Calculated properties

compound & space group & case & method & remark & result & measured \\
\hline
As$_{3}$GaN$_{4}$ & No. 156 & - & HISS & - & average DOS within approximately ±0.2 eV of the Fermi level 0.088 states/eV per atom & - \\
BaPd$_{2}$As$_{2}$ & No. 129 & - & HSE & - & calculated energy band gap 0.00 eV & BaPd2As2 (P4/mmm): band gap 0 eV (a metal, no gap) \\
Ti$_{4}$InSnN$_{2}$ & No. 187 & - & r²SCAN & metallic, and in good metals electrons carry most of the heat & K/G 1.78; longitudinal elastic wave velocity (v$_{l}$) 6.34 km/s; shear sound velocity 3.60 km/s; Debye sound velocity v$_{D}$ 4.00 km/s; Debye temperature (Θ$_{D}$) 491 K; κ$_{L}$,min 1.3 W m-1 K-1 & - \\
SrAg2SiSe3S & P1 & - & r²SCAN & signs depend on the cell's orientation & second harmonic generation (SHG) coefficient d$_{31}$ -0.98 pm/V; second harmonic generation (SHG) coefficient d$_{14}$ -0.74 pm/V; second harmonic generation (SHG) coefficient d$_{12}$ 0.73 pm/V; second harmonic generation (SHG) coefficient d$_{32}$ 0.50 pm/V & - \\
amorphous Si2N2O & - & interstitial Ag & HSE & this method failed its lab check in oxides; a learned potential made the glass & standard deviation of the (+1/0) charge transition level above the VBM across sites 0.45 eV; standard deviation of the (0/-1) charge transition level above the VBM across sites 0.72 eV; standard deviation of the (+1/-1) charge transition level above the VBM across sites 0.46 eV & - \\
PSeS3 & P21/c & - & r²SCAN+rVV10 shifted to the HSE06 gap & - & calculated excess of the optical onset over the energy gap 0.21 eV; direct-transition absorption onset at α = 10 × 10⁴ cm⁻¹ 3.18 eV; coefficient of direct absorption for 589 nm light 0.00 per μm; η$_{max}$ of an ideal 0.5 μm thick solar cell (direct transitions only) 7.8 % & - \\
Sr$_{4}$Ta$_{2}$O$_{9}$ & No. 176 & Sr-site La (La$_{Sr}$), site 2b at 0 0 0 & r²SCAN with HSE06 band edges & further charges may be stable & (+1/0) thermodynamic transition level above the valence band edge 4.78 eV; (+1/0) thermodynamic transition level below the conduction band edge 1.11 eV & - \\
L21 Co$_{2}$MnAl & - & - & r²SCAN & - & α$_{V}$/3 at room temperature 10.8 10⁻⁶/K; linear thermal expansivity α averaged over the range 300–1000 K 12.3 10⁻⁶/K; coefficient of thermal expansion at room temperature in the full quasiharmonic approximation 11.4 10⁻⁶/K; electronic part of the thermal expansion 0.5 10⁻⁶/K; average Gruneisen parameter at room temperature 1.80; (∂P/∂T)_V at room temperature 5.8 MPa/K & - \\
NiAuZn & No. 8 & - & r²SCAN & - & ħω_p (intraband, unscreened) 5.68 eV; minimum unscreened ħω_p over polarizations 4.12 eV; quasi-static Q$_{LSPR}$ (−ε$_{1}$/ε$_{2}$) at 633 nm 0.21; solar absorptance at zero transmittance 37 %; VLT (10 nm film) 25 %; width of the hyperbolic frequency range 0.00 eV & - \\
Fm-3m LuN(100) on Fddd RuAl2(001) & - & - & r²SCAN+rVV10 with HSE06 band edges & - & E$_{v}$(LuN) - E$_{v}$(RuAl$_{2}$) -1.27 eV; E$_{c}$(LuN) - E$_{c}$(RuAl$_{2}$) -0.802 eV & - \\
Sr6Ag5Zn & Cmmm & - & r²SCAN & - & C$_{11}$ 53.0 GPa; C$_{12}$ 17.6 GPa; C$_{13}$ 21.8 GPa; C$_{22}$ 53.3 GPa; C$_{23}$ 21.6 GPa; C$_{33}$ 49.6 GPa & - \\
FrRbTl2Cl8 & I-4 & - & r²SCAN+rVV10 & - & m$_{h}$ (∥ ab) 13 mₑ; hole effective mass along the c axis 30 mₑ & - \\
thallium indium sulfide (TlInS$_{2}$) & No. 166 & hole-type charge carriers & r²SCAN + spin-orbit coupling & The undoped crystal's own electrons and holes change the coefficient by 10 μV/K or more up to 10¹⁸ per cm³ at 900 K, and the second set's often at heavier doping and lower temperature too. Those values hang on the gap, and on giving electrons and holes the same relaxation time. r2SCAN usually makes a gap too narrow. HSE06 gives these bands a gap of 1.21 eV & (PF/τ)_max (300 K) 7.0 ×10¹⁰ W/(m K² s); (PF/τ)_max (600 K) 16 ×10¹⁰ W/(m K² s); (PF/τ)_max (900 K) 36 ×10¹⁰ W/(m K² s) & - \\
SBr & Aea2 & - & HSE06+D3 & - & maximum distance from Br to its first-shell neighbors 2.231 Å & - \\
Cu$_{2}$MgSiTeSe$_{3}$ & No. 8 & at 300 K & r²SCAN & - & median mean free path of heat-carrying phonons 140 nm; median v$_{g}$ (heat carriers) 2.2 km/s; median lifetime of the phonons responsible for heat conduction 45 ps & - \\
Hf$_{3}$CoBi & No. 11 & - & r²SCAN & - & magnitude of the Bi quadrupole coupling constant 161 MHz; max. NQR freq. (Bi) 26.7 MHz & - \\
tetragonal HgBeTe2 & I-42d, tetragonal & Be interstitial (Be_i) & r²SCAN+rVV10 with HSE06 band edges & further charges may be stable & (+2/0) thermodynamic transition level above the valence band edge 0.74 eV; (+2/0) thermodynamic transition level below the conduction band edge 1.17 eV & - \\
CaZrIrAl & F-43m & - & WC & - & lowest optical phonon frequency at Γ (imaginary shown as negative) 136.2 1/cm & - \\
Mg$_{2}$GaSbN$_{4}$ & No. 31 & - & r²SCAN & - & specific isochoric heat capacity c$_{v}$ at T = 298 K 0.479 J/g·K & - \\
ErCoGe & No. 62 & - & r²SCAN & - & resistivity–mean free path product along the worst axis 56.1 ×10⁻¹⁶ Ω m² & - \\
Ba2TbRuO6 & Fm-3m & - & HSE & 4f levels left out & calculated minimum direct band gap 2.38 eV & - \\
Ni$_{2}$Pd$_{3}$Pt & No. 12 & - & r²SCAN & metallic, and in good metals electrons carry most of the heat & K/G 2.72; longitudinal elastic wave velocity (v$_{l}$) 4.71 km/s; shear sound velocity 2.34 km/s; Debye sound velocity v$_{D}$ 2.63 km/s; Debye temperature (Θ$_{D}$) 326 K; κ$_{L}$,min 0.91 W m-1 K-1 & - \\
Gd$_{11}$Ni$_{4}$In$_{9}$ & No. 65 & - & r²SCAN & - & nickel electric field gradient (V$_{zz}$) 6.62 ×10²¹ V/m²; electric field gradient asymmetry η at the nickel nucleus 0.62; magnitude of the Ni quadrupole coupling constant 25.9 MHz; max. NQR freq. (Ni) 13.8 MHz & - \\
CdZn$_{3}$STe$_{3}$ & No. 38 & - & HSE & - & conduction-band effective mass 0.15 mₑ & - \\